{"compound": "ZrSi3CGe3", "space_group": "No. 38", "method": "mBEEF", "remark": "doubtful: the cell isn't fully relaxed", "electronic DOS in a window of about ±0.2 eV centered on the Fermi energy [states/eV per atom]": 0.351}
{"compound": "Ir3Si", "space_group": "No. 140", "system": "300 K", "method": "r2SCAN", "remark": "metallic, and in good metals electrons carry most of the heat; the lattice part leaves out scattering by electrons, so may be too high", "κe (Wiedemann–Franz, 300 K) [W/m-K]": 9.3, "phononic part of the thermal conductivity [W/m-K]": 5.0, "isotopically pure κph [W/m-K]": 5.0, "κ_lat (grain size 100 nm) [W/m-K]": 4.1, "lattice thermal diffusivity [mm²/s]": 1.8, "heat capacity at constant volume (Cv) [MJ/(m³ K)]": 2.79, "heat-capacity-weighted anharmonic linewidth-to-frequency ratio in percent": 1.5}
{"compound": "Sc2Zr", "space_group": "Cmcm", "method": "r2SCAN", "imaginary part of the interband dielectric function at 0.5 eV": 53, "imaginary part of the interband dielectric function at 0.75 eV": 23, "imaginary part of the interband dielectric function at 1 eV": 25, "imaginary part of the interband dielectric function at 1.25 eV": 25, "imaginary part of the interband dielectric function at 1.5 eV": 26, "imaginary part of the interband dielectric function at 2 eV": 23}
{"compound": "Ca2SiO4 (C2S)", "space_group": "No. 11", "method": "r2SCAN", "remark": "has imaginary modes; without LO-TO splitting", "top zone-centre optical mode [cm-1]": 943}
{"compound": "Li2GdIO6", "space_group": "No. 148", "system": "155Gd Mössbauer effect", "method": "r2SCAN", "isomer shift δ at the Gd site referred to a source embedded in SmPd3 [mm/s]": 0.55, "Mössbauer quadrupole coupling of gadolinium [mm/s]": -8.26, "main component Vzz of the EFG tensor at Gd [×10²¹ V/m²]": -18.8, "Gd-site field-gradient asymmetry parameter": 0.00}
{"compound": "YAu2Sb", "space_group": "No. 139", "method": "r2SCAN", "bandwidth of hyperbolic dispersion [eV]": 0.00, "mean interband ε″ (800–2500 nm)": 26}
{"compound": "Tl3ScF6", "space_group": "Fm-3m", "system": "electrons", "method": "HSE06 + SOC", "highest power factor normalised by the relaxation time at 300 K [×10¹⁰ W/(m K² s)]": 18, "highest power factor normalised by the relaxation time at 600 K [×10¹⁰ W/(m K² s)]": 34, "highest power factor normalised by the relaxation time at 900 K [×10¹⁰ W/(m K² s)]": 40}
{"compound": "chalcopyrite silver gallium diselenide", "method": "vdW-DF3-opt1", "calculated band gap [eV]": 0.1, "experimental value": "band gap = 1.8 eV (powder, optical band gap)"}
{"compound": "Pb2ZrTiO6 (110) (I4mm) [perovskite (100)]/KYS2 (10-14) (R-3m)", "method": "r2SCAN+rVV10 with HSE06 band edges", "VBO (film relative to the substrate) [eV]": -1.03}
{"compound": "H-terminated diamond (110)/Ti3Rh5 interface", "method": "r2SCAN with HSE06 band edges", "remark": "this method failed its lab check", "n-type Schottky barrier [eV]": 4.66, "p-type Schottky barrier [eV]": 0.64}
{"compound": "P2Se", "space_group": "P21/m", "system": "at 600 K", "method": "r2SCAN+rVV10", "phononic part of the thermal conductivity for heat flow along the crystallographic a axis [W/m-K]": 2.3, "LTC along the b-axis [W/m-K]": 9.4, "κL along c [W/m-K]": 0.95}
{"compound": "Co(IO3)2 (cobalt iodate)", "space_group": "No. 4", "system": "600 K", "method": "r2SCAN", "phononic part of the thermal conductivity for heat flow along the crystallographic a axis [W/m-K]": 1.5, "LTC along the b-axis [W/m-K]": 0.86, "κL along c [W/m-K]": 1.5}